SrZn2As2 (P-3m1) (pH: 7) was studied in a Pourbaix diagram (r2SCAN, with tabulated energies of ions and oxides), where its driving force to decompose in water at pH 7 and 1.23 V equals 4.23 eV per atom, its share of its atoms other than O and H that dissolve or leave as gas at pH 7 and 1.23 V equals 33 % and its volume of the solids with oxygen that it turns into at pH 7 and 1.23 V, over its own equals 1.9. Within DFT (r2SCAN), the (001) facet of SrCa4O4(O2) (I4/mmm) is found to have a surface energy of 0.38 J/m².